Computed values

| Formula | Space group | System | Theory | Remark | Result | experiment |
|---|---|---|---|---|---|---|
| GeI3Rb | Pnma | - | r²SCAN+rVV10 | - | energy of formation -0.9 eV per atom | - |
| Au2CaPd5 | I4/mmm | - | r²SCAN | - | interband ε2 (3 eV) 9.5; interband ε2 (5 eV) 5.0 | - |
| BaZrN2 | P4/nmm | electrons | r²SCAN + spin-orbit coupling | - | Seebeck coefficient at 900 K (doping 1e+18 per cm³) -557 μV/K; Seebeck coefficient at 900 K (doping 1e+19 per cm³) -359 μV/K; Seebeck coefficient at 900 K (doping 1e+20 per cm³) -165 μV/K | - |
| (010) FeGa3Mg2 surface | Cmcm | 8.5 Å thin film | optPBE-vdW | - | density of states within about 0.2 eV of the Fermi level 0.587 states/eV per atom; largest spin moment on one atom 2.168 μB | - |
| zincite (OZn) | - | Ga_Zn-Vac_O complex | HSE06 | - | net spin moment (charge +3) 0 μB; net spin moment (charge +1) 0 μB | - |
| HfK2MgTe4 | I-42m | - | vdW-DF2 | - | lowest optical phonon at the zone centre (negative if imaginary) 49.82 cm⁻¹ | - |
| dolomite-type B2CaO6Sn | - | point defect Vac_B | r²SCAN with HSE06 band edges | further charges may be stable | transition level above valence band (-1/-2) 3.38 eV; transition level below conduction band (-1/-2) 2.50 eV; transition level above valence band (-2/-3) 3.92 eV; transition level below conduction band (-2/-3) 1.96 eV | - |
| Ca3EuPt2Si6 | P6/mmm | - | r²SCAN | - | sizes of spin moments (with spin-orbit coupling, Eu) 6.68 μB | - |
| bütschliite C2CaK2O6 | - | - | HSE06 | - | electronic permittivity 2.40; refractive index 1.55; birefringence 0.150; reflectance below the gap 0.047; electronic polarisability 11.4 Å³ per formula unit | refractive index = 1.453 (at 589 nm, along c) |
| C4H9NaO7 | P-1 | n-type conduction | r²SCAN + spin-orbit coupling | - | Seebeck coefficient at 900 K (doping 1e+18 per cm³) -732 μV/K; Seebeck coefficient at 900 K (doping 1e+19 per cm³) -534 μV/K; Seebeck coefficient at 900 K (doping 1e+20 per cm³) -334 μV/K; Seebeck coefficient at 900 K (doping 1e+21 per cm³) -128 μV/K | - |
| SrAl2GeO6 | C2/c | - | r²SCAN | - | energy above hull 60 meV/atom; cohesive energy 5.85 eV/atom; density 3.71 g/cm³ | - |
| SrGeNb2O8 | C2/m | -1% biaxial strain in the (001) plane | SOGGA11-X | - | calculated band gap 7.8 eV | - |
| CdI2-type NiO2 | - | point defect Vac_O | r²SCAN+rVV10 with HSE06 band edges | - | transition level above valence band (0/-1) 1.77 eV; transition level below conduction band (0/-1) 0.71 eV | - |
| CrGaSe2 | R-3m | - | HSE06 | - | calculated band gap 0.0 eV | - |
| CaNi4P2 | P42/mnm | - | r²SCAN, harmonic | - | top of the phonon spectrum by r2SCAN 396 cm⁻¹; lowest phonon among the waves that double the cell (negative if imaginary) by r2SCAN 84 cm⁻¹; ratio of the lowest phonon gap's upper edge to its lower (1 if there is no gap) by r2SCAN 1.16; harmonic heat capacity per volume at 298 K by r2SCAN 2.917 MJ/(m³·K) | - |
| Ge2Ru2Y3 | Pbcm | 99Ru Mössbauer spectrum | r²SCAN | - | isomer shift against Ru metal (Ru) -0.18 mm/s; quadrupole coupling (Ru) 1.21 mm/s; field gradient Vzz (Ru) 15.6 ×10²¹ V/m²; field gradient's asymmetry (Ru) 0.56 | - |
| MgPt5Ga | P4/mmm | As substituting for Ga, 1 in 4 | r²SCAN+SOC | - | substitution energy 0.0 eV | - |
| Co2NbRh | P4/mmm | - | r²SCAN | - | states at the Fermi level per eV per atom of its element (Nb 4d) 0.21; states at the Fermi level per eV per atom of its element (Co 3d) 0.95; states at the Fermi level per eV per atom of its element (Rh 4d) 0.27 | - |
| Ga2Mg6N | Fm-3m | - | PBEsol | without LO-TO splitting | top optical phonon 481 cm⁻¹ | - |
| Cl4NbOTl | C2 | - | r²SCAN+rVV10 | - | electron mass (along c) 0.64 m_e; electron mass (along b) 1.6 m_e | - |
| ε-GaSe(0001)/tetragonal ZnSiAs2(110) heterostructure | - | - | r²SCAN+rVV10 with HSE06 band edges | - | valence offset (film less substrate) -0.11 eV; conduction offset (film less substrate) -0.02 eV | - |
| InRh2Y | P4/mmm | - | r²SCAN | - | volume 18 Å³ per atom | - |
| AlB2-type ThNi2(10-10) on an orthorhombic SiS2(010) substrate | - | - | r²SCAN+rVV10 | - | shortest distance across 2.16 Å; interface dipole -0.60 eV | - |
| amorphous Si42.86N57.14 | - | point defect Ca_Si | HSE06 | this method failed its lab check in oxides; a learned potential made the glass | standard deviation over sites of the transition level above valence band (-1/-2) 0.63 eV | - |